Q: What does SCAN+rVV10 give for substitutional C on the N site (site 4 of 6) in Hf3Ta2NbN6 (space group P3m1) (1-in-24 replacement)?
A: The density of states within about 0.4 eV of the Fermi level is 0.277 states/eV per atom.

Task: estimate the r2SCAN+rVV10 result for Rb2Np2TiS6 (space group C2/m).
Answer: states at Fermi level with spin-orbit coupling 0.36 per eV per atom

Q: What does GGA-PBEsol give for CoPd2 (space group Immm)?
A: The volume is 13 Å³ per atom.

Task: estimate the GGA-PBEsol result for Ni3In (space group P63/mmc) (-2.4% uniaxial strain along [1-100]).
Answer: volume 12 Å³ per atom

Q: What does r²SCAN give for Sr2Pd3Al9 (space group C2/c)?
A: The field gradient Vzz (Sr) is 0.47 ×10²¹ V/m², the field gradient's asymmetry (Sr) is 0.67, the quadrupole coupling size (Sr) is 3.48 MHz and the highest NQR line (Sr) is 0.559 MHz.

Task: estimate the r2SCAN+U result for TlCu3Co4O12 (space group Im-3).
Answer: energy above hull 79 meV/atom, density 7.62 g/cm³ and formation energy with spin-orbit coupling -0.879 eV/atom

Task: estimate the r2SCAN+U result for Sr3LaMn4O10 (space group Pm) (remark: metallic, and in good metals electrons carry most of the heat).
Answer: bulk over shear modulus 1.61, longitudinal sound speed 6.16 km/s, transverse sound speed 3.59 km/s, mean sound speed 3.99 km/s, Debye temperature 506 K and minimum lattice thermal conductivity 1.4 W/(m K)

Task: estimate the r2SCAN+D3(BJ) result for Hf3SnS7Se (space group P3m1).
Answer: mean electron mass 0.54 electron masses

Task: estimate the r2SCAN+rVV10 result for Pt2AuBi8 (space group C2/m).
Answer: permittivity at 633 nm (ε1) -18 and permittivity at 633 nm (ε2) 25

Q: What does r2SCAN, intrinsic part, bands filled at 300 K give for Bi13Sb2 (space group P-3m1)?
A: The spin Hall conductivity in r2SCAN with the spin along its own flow is 160 ħ/e S/cm and the spin Hall conductivity in r2SCAN is 805 ħ/e S/cm.

Q: What does r²SCAN give for rock-salt tantalum monoxide?
A: The volume is 11 Å³ per atom.
Measurements on TaO (Fm-3m) find a volume of 10.50 Å³/atom (diffraction).

Q: What does r²SCAN give for KAgIrF6 (space group P312)?
A: The electron density of states mass is 7.3 m_e, the effective density of conduction states at 300 K is 5e+20 per cm³, the distance to the next conduction band of its spin is 2.68 eV, the hole density of states mass is 23 m_e, the effective density of valence states at 300 K is 2.8e+21 per cm³ and the distance to the next valence band of its spin is 0.00 eV.